First-principles data

* CaGdO2 (R-3m): DFT (r2SCAN) single-crystal elastic constant C11 236 GPa, single-crystal elastic constant C12 72.6 GPa, single-crystal elastic constant C13 91.1 GPa, single-crystal elastic constant C33 230 GPa, single-crystal elastic constant C44 95.5 GPa, single-crystal elastic constant C14 21.7 GPa
* Al0.9P0.1O1.6 in contact with GaN: dielectric-dependent PBE0 (remark: a learned potential made the glass) theoretical gate dielectric bandgap 7.581 eV
* CrOCl (chromium(III) oxychloride) (Pmmn): hybrid DFT (HSE06) spin magnetic moment of Cr 2.48 μ_B
* LaNiBi (F-43m), +1.2% shear strain between [001] and [110]: DFT (r2SCAN) lowest zone-center optical phonon frequency (negative if imaginary) 103.7 cm-1
* Sr6GeO8 (Fm-3m): DFT (r2SCAN) F_vib(50 K) 48 meV/atom, F_vib(100 K) 46 meV/atom, F_vib(200 K) 33 meV/atom, F_vib(298 K) 12 meV/atom, F_vib(600 K) -94 meV/atom, F_vib(1000 K) -292 meV/atom
* Zn2MoO4(TeO3) (P21), Te vacancy: r2SCAN with HSE06 band edges (remark: further charges may be stable) PL FWHM (300 K, hole capture, initial charge -2) 0.61 eV
* TiNb3O6 (R-3), (10-11) surface, ending in O over O and Nb: r2SCAN+U displacement of surface oxygen atoms away from the middle of the slab -0.06 Å
* Sr2ZnInN (P21/m): r2SCAN+rVV10 (remark: metallic, and in good metals electrons carry most of the heat) B/G ratio 2.27, longitudinal acoustic velocity 3.68 km s⁻¹, shear-wave speed c_s 1.94 km s⁻¹, average sound speed v_avg 2.17 km s⁻¹, Debye temperature (Θ_D) 220 K, κ_min 0.49 W/(m K)
* TiNbVW (F-43m), pressure: 3 GPa: DFT (LDA) mean atomic volume 15 Å3/atom
* Ba2MgAu3Ge4 (P-4m2): DFT (r2SCAN) shear modulus G 33.7 GPa, Young's modulus 86.8 GPa, negative ratio of transverse to axial strain 0.29, crystallographic density D_x 8.50 g/cm^3, inverse volume compressibility 68.7 GPa, universal anisotropy index A^U 0.26
* Ca2Nb2SnGe (Cmcm), +1% uniaxial strain along [010], other dimensions held: hybrid DFT (HSE06) density of states within about 0.4 eV of the Fermi energy 0.522 states/eV per atom, total energy per atom referenced to zero strain 0.662 meV/atom, uniaxial stress (tension positive) 0.897 GPa
* HgBeSe2 (I-42d): DFT (r2SCAN) average linear thermal expansion coefficient at room temperature 8.8 ppm/°C, average linear thermal expansion coefficient between 300 and 1000 K 9.9 ppm/°C, mean linear CTE at room temperature (full QHA) 9.1 ppm/°C, average Gruneisen parameter at room temperature 0.98, thermal pressure coefficient at room temperature 1.6 MPa/K, ZPE-induced relative change in equilibrium volume 0.63 % of volume
* GeO2 (Pbca): rigid-ion Morse (force field) mean atomic volume 10 Å3/atom [experiment: GeO2 (P42/mnm): volume = 9.26 Å³/atom (diffraction)]
* TlAgCd2Se4 (I-42m), (001)-oriented surface: DFT (r2SCAN) surface energy γ 0.4 J m⁻²
* KSrFeCmO6 (F-43m): hybrid DFT (HSE06) theoretical direct gap E_g^dir 0.69 eV
* Rb2AlF5 (rubidium pentafluoroaluminate) (P4/mmm): DFT (r2SCAN) m*_DOS (electrons) 0.64 mₑ, effective density of states in the conduction band at room temperature 1.3e+19 cm^-3, energy of the next conduction band above the lowest one 2.59 eV, hole eff. mass 26 mₑ, density of states effective mass of holes 21 mₑ, 300 K effective density of valence-band states N_V 2.4e+21 cm^-3
* Ag3AuIn3O8 (P-1): DFT (r2SCAN) formation energy relative to the convex hull 113 meV/atom, cohesive energy 3.72 eV per atom, crystallographic density D_x 7.05 g/cm^3, E_form (SOC) -0.927 eV per atom
* CuInHfTe2S (Cmcm): r2SCAN shifted to the HSE06 gap real part of the refractive index for E ∥ a at 589 nm 4.07, refractive index n_b at 589 nm 4.39, index of refraction along c at a wavelength of 589 nm 5.27
* CsRbRu2S4 (Cm): hybrid DFT (HSE06) theoretical VBM–CBM gap 1.0 eV
* 9R-barium ruthenate (R-3m): PBEsol+U (remark: without LO-TO splitting) highest-frequency Γ mode without LO–TO splitting 674 cm-1 [experiment: highest zone-centre phonon = 625 cm⁻¹ (9-layer polytype, single crystal, 300 K, Raman scattering)]
* BaScSe2F (P4/mmm), electrons: HSE06+SOC S (900 K, doping 1e+18 cm⁻³) -561 uV/K, S (900 K, doping 1e+19 cm⁻³) -364 uV/K, S (900 K, doping 1e+20 cm⁻³) -182 uV/K
* Ba2ZrSnO6 (Fm-3m), pressure: 2 GPa: MS-B86bl theoretical smallest valence-to-conduction band gap at the same k-point 4.416 eV [experiment: BaZr0.5Sn0.5O3 (alloy, Pm-3m) at ambient pressure: band gap = 4.2 eV (UV-vis diffuse reflectance at room temperature)]
* Ba4Zr3O10 (I4/mmm), O vacancy, site 4e at 0 0 0.07: r2SCAN with HSE06 band edges (remark: further charges may be stable) transition level ε(+/2+) measured from the VBM 3.53 eV, transition level ε(+/2+) measured down from the CBM 1.16 eV, transition level ε(0/+) measured from the VBM 4.38 eV, transition level ε(0/+) measured down from the CBM 0.31 eV
* PbCd(BO3)2 (R-3): hybrid DFT (HSE06) theoretical VBM–CBM gap 2.8 eV